Computed values

Sr2AlVO6 (Fm-3m) / DFT-HSE06 / mean atomic volume: 10.8 Å³ per atom
Hf2ZrScNb4 (Cmm2), SL with (m, n) = (1, 1) / PET-OMat-S (machine-learned potential) / mean atomic volume: 20.6 Å³ per atom
Cr2Si2O7 (C2/m) / r²SCAN+U / mean atomic volume: 10.5 Å³ per atom
Hf10Sn7 (P-31m) / DFT-r2SCAN / mean atomic volume: 21.8 Å³ per atom
Dy2MgTiO6 (P2_1/c) / DFT-r2SCAN / mean atomic volume: 11.2 Å³ per atom
Na2In2Se3S (C2) / r²SCAN+rVV10 / mean atomic volume: 28.4 Å³ per atom
AlAsO4 (P3121), -0.75% biaxial strain in the (0001) plane / DFT-r2SCAN / mean atomic volume: 13.6 Å³ per atom; vs experiment: unstrained AlAsO4 (P3121): volume 13.63 Å³/atom (293 K, diffraction)
Ti4FeRh3 (P4/mmm) / DFT-r2SCAN / mean atomic volume: 14.4 Å³ per atom
Pd6SbTe2 (I4mm), ε_biax = +1% in the (001) plane / r²SCAN+rVV10 / mean atomic volume: 19.0 Å³ per atom
C9H6N6 (P-1) / r²SCAN+rVV10 / mean atomic volume: 9.6 Å³ per atom; vs experiment: volume 10.11 Å³/atom (173 K, diffraction)
MgHg3S4 (R3m), ε_biax = +2.4% in the (0001) plane / BLYP+D3(BJ) / mean atomic volume: 26.3 Å³ per atom
Be4HgTe5 (I-4m2) / DFT-PBEsol / mean atomic volume: 24.3 Å³ per atom